{"formula": "cubic vanadium disulfide", "sg": "Pa-3", "case": "FM configuration", "xc": "LDA+U", "max. atomic spin moment ms [Bohr magnetons]": 2.283}
{"formula": "trigonal PbMn2Cl6(11-20) surface", "sg": "P-31m", "case": "film 6.4 angstroms in thickness", "xc": "HISS", "remark": "doubtful: the result may have an error that comes from the set-up or the analysis", "max. atomic spin moment ms [Bohr magnetons]": 4.564}
{"formula": "monoclinic CuOF", "sg": "C2/m", "xc": "r²SCAN", "max. atomic spin moment ms [Bohr magnetons]": 0.419}
{"formula": "monoclinic Cs4IrS4", "sg": "C2/m", "case": "ε = +3% along [100], all other strain components zero", "xc": "r²SCAN", "remark": "not the ground state", "max. atomic spin moment ms [Bohr magnetons]": 1.391, "strain energy [meV per atom]": 3.128, "uniaxial stress σ (positive in tension) [GPa]": 0.893}
{"formula": "cubic potassium hexachlororhenate", "lab value": "ordered moment 2.7 μB (for Re, neutron diffraction)", "xc": "LDA", "remark": "not the ground state", "max. atomic spin moment ms [Bohr magnetons]": 2.083}
{"formula": "tetragonal Li2BaCrO4", "sg": "I-42m", "case": "AFM ↑↑↓↓", "xc": "r²SCAN", "max. atomic spin moment ms [Bohr magnetons]": 1.508, "total energy with respect to the solution started from parallel spins [meV per Cr atom]": -0.542}
{"formula": "tetragonal Hf4CoAg(101) surface", "sg": "P4/mmm", "case": "film 9.1 angstroms in thickness", "xc": "r²SCAN", "remark": "doubtful", "max. atomic spin moment ms [Bohr magnetons]": 1.395}
{"formula": "orthorhombic Zr4FeN2", "sg": "Cmcm", "case": "antiferromagnetic order between adjacent (001) planes", "xc": "r²SCAN", "remark": "doubtful", "max. atomic spin moment ms [Bohr magnetons]": 1.362}
{"formula": "trigonal CsRbMgCrH6", "sg": "P3m1", "case": "ferromagnetic configuration", "xc": "r2SCAN+rVV10", "max. atomic spin moment ms [Bohr magnetons]": 1.579}
{"formula": "LaMn7O12", "sg": "Im-3", "case": "at 8 GPa", "lab value": "LaMn7O12 (monoclinic quadruple perovskite I2/m, C2/m) at ambient pressure: ordered moment 3.86 μB (for Mn, 1.5 K, neutron powder diffraction)", "xc": "HSE06", "max. atomic spin moment ms [Bohr magnetons]": 3.928}
{"formula": "rhombohedral CaMn3SiGe3O12", "sg": "R-3", "case": "in the CaCu3SiGe3O12 lattice", "xc": "PBEsol", "max. atomic spin moment ms [Bohr magnetons]": 4.193}
{"formula": "triclinic Na4MoN2O2", "sg": "P-1", "case": "F substituting for O (F_O) (4-fold site), 1 in every 8 substituted", "xc": "r2SCAN+D3(BJ)-ATM", "remark": "doubtful: differences from other cells or methods may come from unequal k-meshes, smearings or other settings", "max. atomic spin moment ms [Bohr magnetons]": 0.305}
{"formula": "rhombohedral CaVO2", "sg": "R-3m", "xc": "LAK", "remark": "not the ground state", "max. atomic spin moment ms [Bohr magnetons]": 2.592}
{"formula": "tetragonal CaRuO4", "sg": "I4_1/amd", "xc": "PBEsol", "max. atomic spin moment ms [Bohr magnetons]": 0.977, "median optical transition energy E_med [eV]": 3.631}
{"formula": "wolframite-type nickel molybdate", "case": "-2% isotropic strain within the (001) plane", "lab value": "unstrained NiMoO4 (C2/m): ordered moment 1.45 μB (for Ni, 1.5 K, neutron powder diffraction)", "xc": "PBEsol", "remark": "not the ground state", "max. atomic spin moment ms [Bohr magnetons]": 1.441, "strain energy [meV per atom]": 7.342, "average in-plane stress (tensile positive) [GPa]": -5.861}
{"formula": "monoclinic MnSeO5", "sg": "C2/c", "xc": "r²SCAN", "max. atomic spin moment ms [Bohr magnetons]": 2.710}
{"formula": "Cm3CdO4", "sg": "R-3m", "xc": "PBEsol+SOC", "max. atomic spin moment ms [Bohr magnetons]": 6.335, "maximum absolute site-resolved orbital moment m_orb [Bohr magnetons]": 0.155}
{"formula": "NiPtO3", "sg": "R-3", "xc": "MS-PBEl", "max. atomic spin moment ms [Bohr magnetons]": 1.602}
{"formula": "monoclinic Li2CoCrO4", "sg": "C2/m", "case": "+0.5% uniaxial strain parallel to [001]", "xc": "WC", "max. atomic spin moment ms [Bohr magnetons]": 2.477}
{"formula": "hexagonal RbFeI3", "sg": "P6_3/mmc", "case": "AFM ↑↑↓↓", "xc": "HSE06", "max. atomic spin moment ms [Bohr magnetons]": 3.556}
{"formula": "tetragonal rubidium tetrachloromanganate(II)", "sg": "I4/mmm", "lab value": "ordered moment 4.4 μB (tetragonal, for Mn, 4.2 K)", "xc": "PBEsol", "max. atomic spin moment ms [Bohr magnetons]": 4.424, "E_MAE (easy axis > 0) [meV per atom]": -0.004, "MAE density (easy axis if positive) [MJ/m³]": -0.024, "orbital moment of the most magnetic element [Bohr magnetons]": 0.002}
{"formula": "Co2Pt2NiAl5", "sg": "Amm2", "case": "+2.4% uniaxial strain along [010], other dimensions held", "xc": "HSE06", "remark": "doubtful", "max. atomic spin moment ms [Bohr magnetons]": 1.408}
{"formula": "monoclinic SrFeO2Cl(100) surface", "sg": "C2/m", "case": "film 9.5 angstroms in thickness", "xc": "HSE12s", "remark": "not the ground state", "max. atomic spin moment ms [Bohr magnetons]": 4.164}
{"formula": "monoclinic Mn2GeCl6", "sg": "C2/m", "case": "FM configuration", "xc": "rVV10", "max. atomic spin moment ms [Bohr magnetons]": 4.360}
{"formula": "rhombohedral MgAg2Mn2O6", "sg": "R-3", "xc": "PBEsol+SOC", "max. atomic spin moment ms [Bohr magnetons]": 2.758, "maximum absolute site-resolved orbital moment m_orb [Bohr magnetons]": 0.020}
{"formula": "cubic Rb2VMnF6", "sg": "Fm-3m", "xc": "MN15-L", "remark": "doubtful", "max. atomic spin moment ms [Bohr magnetons]": 4.643}
{"formula": "α-oxygen (O)", "case": "at p = 3 GPa", "xc": "HSE06+D3", "max. atomic spin moment ms [Bohr magnetons]": 0.831}
{"formula": "NiCo2HfO6", "sg": "R3", "case": "+0.8% biaxial strain in the (0001) plane", "xc": "r²SCAN", "max. atomic spin moment ms [Bohr magnetons]": 2.782, "strain energy [meV per atom]": 1.404, "average in-plane stress (tensile positive) [GPa]": 2.781}
{"formula": "orthorhombic Sr5Sn3", "sg": "Fmmm", "case": "neutral Sr vacancy (V_Sr) (5-fold site), 32-site supercell", "xc": "r2SCANh", "max. atomic spin moment ms [Bohr magnetons]": 0.254}
{"formula": "monoclinic CuNiGe3O8", "sg": "Cm", "case": "-0.75% isotropic strain within the (100) plane", "xc": "BEEF-vdW", "remark": "doubtful: the cell isn't fully relaxed", "max. atomic spin moment ms [Bohr magnetons]": 1.602, "strain energy [meV per atom]": 2.503, "average in-plane stress (tensile positive) [GPa]": -2.716}
{"formula": "FeBi2F8", "sg": "C2/m", "case": "(010) surface, 11.0 Å film", "xc": "HISS", "max. atomic spin moment ms [Bohr magnetons]": 3.601}
{"formula": "barium vanadium sulfide", "case": "slab model of the (110) surface, ≈11 Å thick, S → Te substitution at the outermost S sites", "xc": "HSE06", "max. atomic spin moment ms [Bohr magnetons]": 1.333}